First-principles data

Compound	Symmetry	System	Theory	Remark	Volume [Å³ per atom]	experimental value
RuCuAl₂	P4/mmm, No. 123	-	DFT-PBEsol	-	13.0	-
hexagonal diamond silicon	P6₃/mmc, No. 194	+3% biaxial strain in the (0001) plane	spline MEAM (force field)	-	21.0	unstrained Si (Fd-3m): volume = 20.02 Å³/atom (300 K, diffraction)
CrB-type nickel monoboride	-	-	DFT (LDA)	-	7.7	volume = 8.02 Å³/atom (diffraction)
rutile-type silica	-	at 8 GPa	PET-OMat-S+D3(BJ) (machine-learned potential)	-	7.7	SiO2 (P42/mnm) at ambient pressure: volume = 7.75 Å³/atom (diffraction)
rhombohedral antimony	R3̄m, No. 166	at 1 GPa	DFT-PBEsol	-	29.2	Sb (R-3m) at ambient pressure: volume = 29.96 Å³/atom (4 K, diffraction)
Pt₂Ga₃	P3̄m1, No. 164	-0.75% biaxial strain in the (0001) plane	DFT-r2SCAN	-	16.3	unstrained Pt2Ga3 (P-3m1): volume = 15.95 Å³/atom (diffraction)
La2AcTl	P4/mmm	-	r²SCAN+rVV10	-	33.6	-
MgZn2S2Se	F222	-	PET-OMat-S (machine-learned potential)	-	22.3	-
Hg₃Tl	Pm3̄m, No. 221	-	DFT-PBEsol	-	25.1	volume = 24.72 Å³/atom (diffraction)
Na2Te	Fm-3m	at 6 GPa	PW91	-	26.8	Na2Te (Fm-3m) at ambient pressure: volume = 32.60 Å³/atom (diffraction)
tetragonal NaTaO3	P4/mbm	-	DFT-r2SCAN	-	11.9	NaTaO3 (Pnma): volume = 12.54 Å³/atom (diffraction)
BaGa₂Se₄	I422, No. 97	-	DFT-r2SCAN	-	29.3	-
GdCCl	C2/m, No. 12	-	r²SCAN+rVV10	-	20.3	-
Ni₃CdN	Pm3̄m, No. 221	-	DFT-PBE	-	11.5	volume = 11.40 Å³/atom (diffraction)
AgBi2Se3Cl	P21/m	-	r²SCAN+rVV10	-	25.4	volume = 25.25 Å³/atom (diffraction)
RbNbS₂	P6₃/mmc, No. 194	-	DFT-r2SCAN	-	21.1	-
BaYO(BO₃)	P6̄, No. 174	-	DFT-r2SCAN	-	14.5	-
rocksalt scandium arsenide	Fm3̄m, No. 225	at 4 GPa	DFT-r2SCAN	-	19.7	ScAs (Fm-3m) at ambient pressure: volume = 20.39 Å³/atom (diffraction)
Rb₃AuPb₂Sn₂	Pmmn, No. 59	-	r²SCAN+rVV10	-	39.2	-
TiW₄As₄	I4/m, No. 87	-	DFT-r2SCAN	-	16.9	-
CdMgTe₂	P3m1, No. 156	-	DFT-PBE	-	35.4	-
beta′-MgAg	-	+3% biaxial strain in the (001) plane	PBE+D3(BJ)	doubtful: the k-mesh, or the interpolation on it, may be too coarse	17.9	unstrained MgAg (Pm-3m): volume = 18.00 Å³/atom (diffraction)
LaPSeS₃	Pnnm, No. 58	-	r²SCAN+rVV10	-	24.8	-
ZnP₃S₃	P1̄, No. 2	-	r²SCAN+rVV10	-	21.6	-
CaRh₂P₂	I4/mmm, No. 139	-	DFT-r2SCAN	-	15.6	-
CuInTe₂ (copper indium telluride)	I4̄2d, No. 122	-	DFT-PBEsol	-	29.6	volume = 29.33 Å³/atom (diffraction)
ZrRuPtSi2	I-4m2	-	DFT-PBE	-	15.8	-
perovskite KTO	-	at 5 GPa	DFT (LDA)	-	12.0	KTaO3 (Pm-3m) at ambient pressure: volume = 12.69 Å³/atom (298 K, diffraction)
MgGeN2	R-3m	-	DFT-PBE	-	9.8	-
Cs₂NbBr₆	Fm3̄m, No. 225	-	r²SCAN+rVV10	-	33.9	-
PaOBrF₂	C2/m, No. 12	-	r²SCAN+rVV10	-	21.2	-
CuAu-I-type MnNi	-	-	DFT-PBE	-	11.7	volume = 11.89 Å³/atom (diffraction)